Calculated properties

Task: estimate the r2SCAN result for calcium ruthenium phosphide (CaRu<sub>2</sub>P<sub>2</sub>) in #139.
Answer: DOS near E<sub>F</sub> (about ±0.2 eV) 0.256 states/eV per atom, isotropically averaged Drude plasma energy 4.218 eV, Drude plasma frequency for light polarized in the basal plane 3.879 eV, bare c-axis plasma frequency ω<sub>p</sub>,c 4.826 eV, orientationally averaged ρλ figure of merit 18.49 10⁻¹⁶ Ω m² and (ρλ)_ab 21.45 10⁻¹⁶ Ω m²

Task: estimate the PBEsol result for AuBiIn intermetallic in #216.
Answer: DOS near E<sub>F</sub> (about ±0.2 eV) 0.601 states/eV per atom, Fermi-surface average of v<sub>F</sub> 8.059 10⁵ m/s, C<sub>11</sub> 93.69 GPa, C<sub>12</sub> 63.54 GPa and C<sub>44</sub> -3.27 GPa

Q: What does PBE give for sodium magnesium germanide (NaMgGe) in #129 (remark: doubtful)?
A: The DOS near E<sub>F</sub> (about ±0.2 eV) is 0.472 states/eV per atom.

In experiments on Rh (Fm-3m) at ambient pressure, the shear modulus is 149.19 GPa (298 K, average of experimental values), the Young's modulus is 372 GPa (298 K), the C11 is 413 GPa (single crystal) and the C12 is 194 GPa (single crystal).
Task: estimate the LDA result for rhodium metal (P = 20 GPa).
Answer: DOS near E<sub>F</sub> (about ±0.2 eV) 1.106 states/eV per atom, Fermi-surface average of v<sub>F</sub> 6.921 10⁵ m/s, arithmetic mean of the Voigt and Reuss shear moduli 220.2 GPa, E<sub>Hill</sub> 562.0 GPa, C<sub>11</sub> 633.0 GPa and C<sub>12</sub> 311.6 GPa

Task: estimate the optB88-vdW result for rutile-type PdF2 in P42/mnm.
Answer: DOS near E<sub>F</sub> (about ±0.2 eV) 0.825 states/eV per atom

Experimentally, Pd (Fm-3m) has a shear modulus of 43 GPa (polycrystal, coarse-grained, fully dense), a Young's modulus of 124 GPa (298 K), a C11 of 224 GPa (fcc) and a C12 of 176.1 GPa (0 K, adiabatic).
Task: estimate the PBE result for palladium.
Answer: DOS near E<sub>F</sub> (about ±0.2 eV) 2.247 states/eV per atom, Fermi-surface average of v<sub>F</sub> 2.768 10⁵ m/s, arithmetic mean of the Voigt and Reuss shear moduli 45.64 GPa, E<sub>Hill</sub> 125.6 GPa, C<sub>11</sub> 202.7 GPa and C<sub>12</sub> 150.9 GPa

Task: estimate the PBE result for a (10-10) slab of MgAg intermetallic in #166 (slab thickness = 6.1 Å) (remark: doubtful).
Answer: DOS near E<sub>F</sub> (about ±0.2 eV) 0.438 states/eV per atom

Task: estimate the PBE result for Ti<sub>2</sub>CN in #160 (in the unit cell of Hf<sub>2</sub>CN).
Answer: DOS near E<sub>F</sub> (about ±0.2 eV) 0.551 states/eV per atom and Fermi-surface average of v<sub>F</sub> 3.156 10⁵ m/s

Task: estimate the PBE result for CsCl-type RuGa.
Answer: DOS near E<sub>F</sub> (about ±0.2 eV) 0.868 states/eV per atom, Fermi-surface average of v<sub>F</sub> 4.920 10⁵ m/s, isotropically averaged Drude plasma energy 7.516 eV and orientationally averaged ρλ figure of merit 5.723 10⁻¹⁶ Ω m²

Q: What does SCAN give for NbW<sub>2</sub> intermetallic in #139?
A: The DOS near E<sub>F</sub> (about ±0.2 eV) is 0.382 states/eV per atom and the Fermi-surface average of v<sub>F</sub> is 8.361 10⁵ m/s.

Q: What does PBEsol give for L12 Pd3Ti in Pm-3m (remark: doubtful)?
A: The DOS near E<sub>F</sub> (about ±0.2 eV) is 0.326 states/eV per atom.

Task: estimate the LDA result for Pt<sub>2</sub>Al<sub>3</sub> intermetallic in #164.
Answer: DOS near E<sub>F</sub> (about ±0.2 eV) 0.169 states/eV per atom

Task: estimate the PBEsol result for a sheet of VAsBr.
Answer: DOS near E<sub>F</sub> (about ±0.2 eV) 0.841 states/eV per atom, spin polarization near E<sub>F</sub> -26.94 % and largest atomic spin magnetic moment 0.478 μB

Task: estimate the PBEsol result for Nb2MoCN2 in P3m1.
Answer: DOS near E<sub>F</sub> (about ±0.2 eV) 0.234 states/eV per atom, arithmetic mean of the Voigt and Reuss shear moduli 222.7 GPa, E<sub>Hill</sub> 549.5 GPa, C<sub>11</sub> 596.4 GPa, C<sub>12</sub> 235.0 GPa and C<sub>13</sub> 158.9 GPa

Q: What does PBE give for B2 NiAl in Pm-3m?
A: The DOS near E<sub>F</sub> (about ±0.2 eV) is 0.431 states/eV per atom and the Fermi-surface average of v<sub>F</sub> is 6.806 10⁵ m/s.

Task: estimate the optB86b-vdW result for tantalum vanadium carbide (TaVC) in #156.
Answer: DOS near E<sub>F</sub> (about ±0.2 eV) 0.387 states/eV per atom and Fermi-surface average of v<sub>F</sub> 2.560 10⁵ m/s

Q: What does AM05 give for ZrHfCN in #123?
A: The DOS near E<sub>F</sub> (about ±0.2 eV) is 0.232 states/eV per atom and the Fermi-surface average of v<sub>F</sub> is 8.579 10⁵ m/s.

Experiment gives Mo (Im-3m) a plasma energy of 7.46 eV (Drude fit by eye to infrared optical constants). Experiment gives Mo (Im-3m) a product of resistivity and mean free path of 6.2 10⁻¹⁶ Ω m² (film, 295 K, by Fuchs' model, Fuchs-Sondheimer fit of resistivity against thickness).
Task: estimate the WC result for molybdenum.
Answer: DOS near E<sub>F</sub> (about ±0.2 eV) 0.626 states/eV per atom, Fermi-surface average of v<sub>F</sub> 7.920 10⁵ m/s, isotropically averaged Drude plasma energy 8.745 eV and orientationally averaged ρλ figure of merit 5.943 10⁻¹⁶ Ω m²

Q: What does r2SCAN give for TiWIrCu in P4mm?
A: The DOS near E<sub>F</sub> (about ±0.2 eV) is 0.673 states/eV per atom, the Fermi-surface average of v<sub>F</sub> is 2.698 10⁵ m/s, the isotropically averaged Drude plasma energy is 3.569 eV, the Drude plasma frequency for light polarized in the basal plane is 3.902 eV, the bare c-axis plasma frequency ω<sub>p</sub>,c is 2.786 eV and the orientationally averaged ρλ figure of merit is 13.15 10⁻¹⁶ Ω m².

Q: What does r2SCAN give for zirconium molybdenum carbide (ZrMoC) in #109 (in the unit cell of TiMoC)?
A: The DOS near E<sub>F</sub> (about ±0.2 eV) is 0.498 states/eV per atom, the isotropically averaged Drude plasma energy is 3.300 eV, the Drude plasma frequency for light polarized in the basal plane is 3.673 eV, the bare c-axis plasma frequency ω<sub>p</sub>,c is 2.388 eV, the orientationally averaged ρλ figure of merit is 17.95 10⁻¹⁶ Ω m² and the (ρλ)_ab is 15.18 10⁻¹⁶ Ω m².

As measured, Al (Fm-3m) has a plasma energy of 14.9 eV and a product of resistivity and mean free path of 7.6 10⁻¹⁶ Ω m² (single crystal, by Fuchs' model, residual resistivity against thickness).
Q: What does r2SCAN give for aluminum?
A: The DOS near E<sub>F</sub> (about ±0.2 eV) is 0.359 states/eV per atom, the isotropically averaged Drude plasma energy is 12.33 eV and the orientationally averaged ρλ figure of merit is 5.408 10⁻¹⁶ Ω m².

Task: estimate the PBEsol result for molybdenum titanium nitride (Mo<sub>3</sub>TiN<sub>4</sub>) in #221 (remark: doubtful).
Answer: DOS near E<sub>F</sub> (about ±0.2 eV) 0.720 states/eV per atom

Q: What does PBE give for rock-salt TaC in Fm-3m (-0.8% biaxial strain in the (001) plane)?
A: The DOS near E<sub>F</sub> (about ±0.2 eV) is 0.318 states/eV per atom, the Fermi-surface average of v<sub>F</sub> is 9.508 10⁵ m/s, the strain energy E<sub>s</sub> is 3.827 meV atom⁻¹ and the mean in-plane normal stress in the tension-positive convention is -6.498 GPa.

Q: What does SCAN give for MoGeSi in Fdd2 (remark: doubtful)?
A: The DOS near E<sub>F</sub> (about ±0.2 eV) is 0.203 states/eV per atom.